Simulation summary

1. B1 NaI: PBE bulk modulus 15 GPa; vs observed: bulk modulus = 15.1 GPa (NaCl structure, 298 K, adiabatic)
2. ScAlSi (#63): r2SCAN net moment 0.00 μB/atom
3. GeSiC2 (P-6m2), +1.5% shear strain between [11-20] and [0001]: MACE-MPA-0+D3(BJ) (machine-learned potential) (remark: doubtful: it relaxed to a cell whose proportions differ from the given one's by over 8%) energy relative to the unstrained cell -0.022 meV/atom, shear stress -0.027 GPa
4. Sc2CuAl3 (#166): r2SCAN shear modulus 71 GPa, Young's modulus 172 GPa
5. BaAl2 (Fd-3m): r2SCAN density 4.13 g/cm³, energy above competing phases 60 meV/atom, cohesive energy 3.31 eV/atom, states at Fermi level 0.52 per eV per atom
6. In4P3Bi (#121): PBEsol volume 28.1 Å³/atom
7. BaZn2(PO4)2 (#14): r2SCAN computed least direct gap 4.81 eV
8. CuGa2Se3Cl (#8): r²SCAN+rVV10 density 4.79 g/cm³, energy above competing phases 31 meV/atom, cohesive energy 3.54 eV/atom
9. GaAsBr (#164): r²SCAN+rVV10 mean electron mass 0.17 m_e
10. BaHgSnS4 (#40): r2SCAN density 4.85 g/cm³, energy above competing phases -18 meV/atom, cohesive energy 3.55 eV/atom; vs observed: BaHgSnS4 (β, orthorhombic): density = 4.96 g/cm³ (directly measured density)
11. CaB6O10 (#6): r2SCAN density 2.79 g/cm³, energy above competing phases 131 meV/atom, cohesive energy 6.58 eV/atom; vs observed: CaB6O10 (P21/c): density = 2.546 g/cm³ (single crystal, X-ray density, X-ray diffraction)
12. NiAgCu2 (#123): AM05 volume 12.3 Å³/atom
13. rock-salt KBr, at 3 GPa: PBE shear modulus (Hill average) 9.81 GPa, Young's modulus (Hill average) 26.24 GPa, elastic constant C11 63.65 GPa, elastic constant C12 8.39 GPa, elastic constant C44 4.05 GPa; vs observed: KBr (Fm-3m) at ambient pressure: shear modulus = 7.85 GPa, Young's modulus = 27 GPa; KBr (NaCl structure, Fm-3m) at ambient pressure: C12 = 5.7 GPa (single crystal, 298 K, adiabatic, ultrasonic); KBr (NaCl type, Fm-3m) at ambient pressure: C11 = 35 GPa (single crystal); KBr (cubic, Fm-3m) at ambient pressure: C44 = 5.1 GPa (single crystal, 298 K)
14. CaLaTe2 (#59): PBE density 5.42 g/cm³, cohesive energy 4.34 eV/atom, states at Fermi level 0.44 per eV per atom
15. fluorite CaF2: PBEsol Poisson's ratio (Hill average) 0.293, longitudinal speed of sound in a polycrystal 6.651 km/s, transverse speed of sound in a polycrystal 3.601 km/s, elastic Debye temperature 504.7 K; vs observed: Poisson's ratio = 0.29 (fluorite), longitudinal speed of sound = 6.655 km/s (fluorite, 298 K, Hill average of single-crystal constants, pulse ultrasonic), transverse speed of sound = 3.664 km/s (fluorite, 298 K, Hill average of single-crystal constants, pulse ultrasonic), Debye temperature = 474 K (from Debye-type fit to thermal expansion)
16. WSeBr4 (#2): HSE06 computed least direct gap 2.07 eV